NbRh in P2/m
functional: PBEsol
D(E) averaged from about 0.4 eV below to about 0.4 eV above EF: 0.954 states/eV per atom

LaNi2GaSi in P4/nmm
functional: r2SCAN
unscreened intraband plasma energy: 4.44 eV
lowest of the three principal unscreened plasma energies: 3.29 eV
lowest plasmon frequency: 14.41 eV
plasmonic figure of merit −ε′/ε″ at 633 nm: 0.25
percentage of solar radiation absorbed by an opaque slab: 40 %
light transmittance τv of a 10 nm layer: 33 %

PbSnS3 in Pnma
functional: r²SCAN+rVV10
pressure shift rate of the highest-frequency vibrational mode: 4.7 cm-1/GPa
mode gamma of the highest-energy phonon: 0.50
min. Grüneisen γ (modes ≥ 50 cm-1): -1.0
volumetric elastic modulus: 34 GPa

CaFeTeO6 in P312, up-up-down spin configuration
functional: LDA+U
remark: doubtful
ΔE vs. the FM-start solution: 3.570 meV per Fe atom

W2MoSe6 in P-6m2, Nb_{Mo} center, defect formation energy minimized over growth conditions
functional: r²SCAN+rVV10 with HSE06 band edges
defect formation energy at the valence band maximum (q = 0): 0.35 eV
defect formation energy at the valence band maximum (q = -1): 0.46 eV

La3CuIn3Ge2 in P-62m
functional: r2SCAN
EFG Vzz (Ge): -13.3 ×10²¹ V/m²
Ge-site field-gradient asymmetry parameter: 0.00
Ge quadrupolar coupling magnitude: 63.0 MHz
frequency of the uppermost Ge NQR line: 10.5 MHz

Sc3ZnAl in Cmcm
functional: r2SCAN
closest Sc–Zn contact distance: 2.90 Å
closest Sc–Al contact distance: 2.91 Å

Ba2PdAg3In4 in P-4m2
functional: r2SCAN
bandwidth of hyperbolic dispersion: 0.00 eV
avg. Im ε_inter for λ from 800 to 2500 nm: 37

MgSnN2 in Cm
functional: r2SCAN
calculated direct gap Eg,dir: 0.950 eV
observed: MgSnN2 (alloy, Fm-3m): band gap = 2.3 eV

Sn3Ge4Si3 in Imm2, -0.75% biaxial strain in the (001) plane
functional: HSE06
maximum first-shell bond length around silicon: 2.575 Å
perpendicular strain ε⊥ along the (001) normal: 0.575 %

Pd6SnSb in P4/mmm
functional: r2SCAN
L*: 85
CIELAB red-green coordinate a*: 1
CIELAB b*: 3
CIELAB chroma C*: 3

CsRb2ReO4 in I-42m
functional: TASK
remark: doubtful
electron effective mass m*: 1.71 m_e

Co2Ni3Ru3 in Immm
functional: r2SCAN
formation enthalpy: 0.16 eV per atom

Sr2MgSb2 in Cmc21, Al_{Mg} center
functional: HSE06
E(0/+1) - E_VBM: 1.34 eV
E_CBM - E(0/+1): 0.02 eV

ScHfCo in C2/m
functional: r²SCAN + spin-orbit coupling
orbital magnetic moment of cobalt with spins along [0.16 0 1]: 0.040 μ_B
m_orb(Sc) for M ∥ b: -0.003 μ_B
m_orb(Hf) for M ∥ b: -0.007 μ_B

Zr2Fe21B6 in Fm-3m
functional: r2SCAN
EFG Vzz (Zr): 0.00 ×10²¹ V/m²
EFG Vzz (B): 0.38 ×10²¹ V/m²
B-site field-gradient asymmetry parameter: 0.00
B quadrupolar coupling magnitude: 0.371 MHz
frequency of the uppermost B NQR line: 0.185 MHz

Al4SiO8 in C2/m, 300 K
functional: r2SCAN
lattice thermal conductivity (kL): 28 W/m-K
monoisotopic lattice thermal conductivity: 28 W/m-K
lattice thermal conductivity κL for 100 nm grains: 17 W/m-K
phononic thermal diffusivity: 10 mm²/s
isochoric volumetric heat capacity: 2.70 MJ/(m³ K)
heat-capacity-weighted anharmonic phonon linewidth as a percentage of frequency: 1.0

K4AgZn3F12 in Im-3m
functional: r²SCAN shifted to the HSE06 gap
optical absorption coefficient for vertical transitions at a wavelength of 589 nm: 6.3 per μm
theoretical maximum power conversion efficiency of a 0.5 μm thick solar cell from direct absorption: 20.6 %

ScPd9Bi2 in P4/mmm
functional: r2SCAN
formation enthalpy: -0.45 eV per atom

Rb2PdF3Cl in Amm2, constrained to the K2PdF3Cl lattice
functional: r²SCAN+D3(BJ)-ATM
remark: without LO-TO splitting
highest optical phonon frequency at Γ: 531 cm⁻¹

CoNi3B2 in Fmm2
functional: r2SCAN
D(E) averaged from about 0.4 eV below to about 0.4 eV above EF: 0.686 states/eV per atom
spin polarisation of the electronic states near the Fermi level: -28.80 %
maximum local spin moment: 1.309 μ_B

tetragonal InGaSb2 (100) [zincblende (110)] on an orthorhombic calcium stannate (100) substrate
functional: r²SCAN+rVV10 with HSE06 band edges
hole barrier from the film into the substrate: 2.80 eV
electron barrier from the substrate into the film: -1.29 eV

WO3 in P-421m
functional: TM
remark: doubtful: the cells may differ in a second way, such as a distortion that only some of them made, so their differences needn't come from the stated change
calculated direct gap Eg,dir: 1.485 eV
observed: WO3 (P21/c): smallest direct gap = 3.5 eV (direct optical gap, photoelectrochemical)

HfTiPd2 in P4/mmm
functional: r2SCAN
EFG Vzz (Hf): -5.34 ×10²¹ V/m²
Hf-site field-gradient asymmetry parameter: 0.19
Hf quadrupolar coupling magnitude: 435 MHz
frequency of the uppermost Hf NQR line: 93.0 MHz
EFG Vzz (Ti): 1.69 ×10²¹ V/m²
Ti-site field-gradient asymmetry parameter: 0.31

Sc7Rh2Te2 in Imm2
functional: r2SCAN
Te 5p orbital occupancy per atom: 4.6
occupied Te 5p band center relative to the Fermi level: -4.24 eV

Mn2Te3 in P21/m
functional: r2SCAN
closest Mn–Te contact distance: 2.72 Å

filled beta-Mn-type Mo3Ni2N
functional: r2SCAN
G-modulus: 152 GPa
tensile modulus: 390 GPa
transverse contraction ratio: 0.28
density ρ: 9.65 g/cc
K: 295 GPa
universal anisotropic index: 0.11
observed: bulk modulus = 330 GPa (powder, X-ray diffraction in a diamond anvil cell)

Rb4OICl in Cmcm
functional: r²SCAN+rVV10 shifted to the HSE06 gap
refractive index n (λ → ∞): 1.64
high-frequency dielectric constant: 2.69
n(589 nm): 1.68
birefringence Δn at long wavelengths: 0.033
birefringence value (Δn) at λ = 589 nm: 0.056
lowest photon energy with direct absorption coefficient α_dir ≥ 1 μm⁻¹: 2.52 eV

Sc3Pd4Sn in P4/mmm
functional: r2SCAN
L*: 71
CIELAB red-green coordinate a*: 7
CIELAB b*: 11
CIELAB chroma C*: 13

3R graphite (C), ε = +2% along [11-20], all other strain components zero
functional: rVV10
calculated E_gap: 0.00 eV
observed: unstrained C (phase not stated): band gap = 5.48 eV (0 K, indirect)

K4MgTi3S8 in R-3m, u: 5.3, j: 0.68, double counting: fixed, bands: r2scan, kelvin: 600
functional: r²SCAN+DMFT at 600 K with U = 5.3 eV, J = 0.68 eV and a fixed double counting
relative DMFT spectral weight of the magnetic ions at the poorer gap edge (taken as 0 for no gap or a gap set by a wide band): 0.00 %

Zr6IrPd in I4/mmm, constrained to the Ti6IrPd lattice
functional: PBEsol
intrinsic resistivity at 300 K: 25.6 μΩ-cm